Mo4VTiZr2N3 (No. 123)
functional: the RPA on the bulk modulus (on r2SCAN's orbitals)
bulk modulus by the RPA: 248 GPa

Bi2Ag2La (No. 63)
functional: the RPA on the bulk modulus (on r2SCAN's orbitals)
bulk modulus by the RPA: 67.2 GPa

NaCl-type thorium monoantimonide
functional: the RPA on the bulk modulus (on r2SCAN's orbitals)
bulk modulus by the RPA: 93 GPa
experiment: bulk modulus 84 GPa (high-pressure X-ray diffraction)